Calculated properties

Bi2S3 (bismuth sulfide) (R-3c, #167) | HSE06+SOC | S (undoped, 600 K): 378 μV K⁻¹ | S (undoped, 900 K): 249 μV K⁻¹
Sr4Fe3InO12 (Im-3m, #229) | r²SCAN+U | interband ε_2 at 3 eV: 7.3 | interband ε_2 at 5 eV: 1.4
GaSbO4 (gallium antimonate) (Cmmm, #65), 300 K | r²SCAN | third-order anharmonic force in classically sampled thermal configurations as a percent of the harmonic force: 12 | % of heat-carrying phonon scattering from 4ph processes: 4 | percentage of κ_lat carried by phonon coherences: 1
Mo3CoB3 (Cmcm, #63) | r²SCAN (remark: metallic, and in good metals electrons carry most of the heat) | B/G: 1.57 | P-wave velocity V_P: 8.28 km/s | shear sound velocity: 4.86 km/s | average sound velocity: 5.38 km/s | Debye characteristic temperature: 739 K | κ_min: 2.1 W m⁻¹ K⁻¹
AcCl3 (actinium chloride) (P6_3/m, #176), Mg_Ac, at the allowed chemical potentials that minimize its formation energy | r²SCAN+rVV10 with HSE06 band edges | defect formation energy E^f for a mid-gap Fermi level: 1.17 eV
HfZrAs2 (R-3m, #166), spin-orbit: if heavy | the Boltzmann equation for a metal (r²SCAN, scaled by Ziman's formula, with PBEsol's spin-orbit correction) | electrical resistivity due to phonon scattering at 77 K in the Ziman approximation, using r2SCAN with any correction for spin-orbit interaction: 9.52 μΩ·cm
Fe6CoPt (P4/mmm, #123) | r²SCAN | net magnetization: 2.40 Bohr magnetons per atom
SmZn3P3 (P6_3/mmc, #194) | HSE06 | electronic part of the relative permittivity (ε_el): 11.3 | optical refractive index: 3.36 | linear birefringence: 0.056 | below-gap reflectance: 0.293 | high-frequency polarizability α_∞: 25.5 Å³ per formula unit
YIn2Ga2 (I4/mmm) | r²SCAN | DOS near E_F (about ±0.2 eV): 0.346 states/eV per atom
B2CSe (I-42d, #122) | HSE06 | calculated smallest valence-to-conduction band gap at the same k-point: 1.588 eV
CaHPO4·2H2O (Cc, #9), holes | r²SCAN+SOC (remark: The holes are so heavy that they may hop rather than move in bands, which the calculation assumes) | S (600 K, doping 1e+18 cm⁻³): 826 μV K⁻¹ | S (600 K, doping 1e+19 cm⁻³): 628 μV K⁻¹ | S (600 K, doping 1e+20 cm⁻³): 429 μV K⁻¹ | S (600 K, doping 1e+21 cm⁻³): 228 μV K⁻¹
Ti6IrGa2 (P-62m) | MACE-MPA-0 (machine-learned potential) | Voigt–Reuss–Hill shear modulus: 41.85 GPa | E_VRH: 113.3 GPa | C11: 186.4 GPa | C12: 100.4 GPa | C13: 114.6 GPa | C33: 137.6 GPa
Tl3Fe2Br8 (P1, #1) | r²SCAN+U+rVV10 | maximum spin moment within an atomic sphere: 3.87 μB
Cs2H2P2O7 (C2/c, #15) | r²SCAN | K_0: 25 GPa
cubic perovskite rubidium calcium fluoride | vdW-DF3-opt2 | K_0: 54 GPa [measured: bulk modulus 50 GPa (295 K, high-pressure neutron powder diffraction)]
La2Au4AlGe3 (P-4m2, #115) | r²SCAN | C11: 155 GPa | C12: 58.7 GPa | C13: 87.5 GPa | C33: 136 GPa | C44: 50.4 GPa | C66: 37.0 GPa